The electron affinity of the hydrogen atom is 73 kJ/mol.

The electron affinity of helium is not positive, as its atom forms no stable anion.

The electron affinity of lithium is 60 kJ/mol.

What is the electron affinity of beryllium? It is zero or negative, since the atom doesn't bind an extra electron.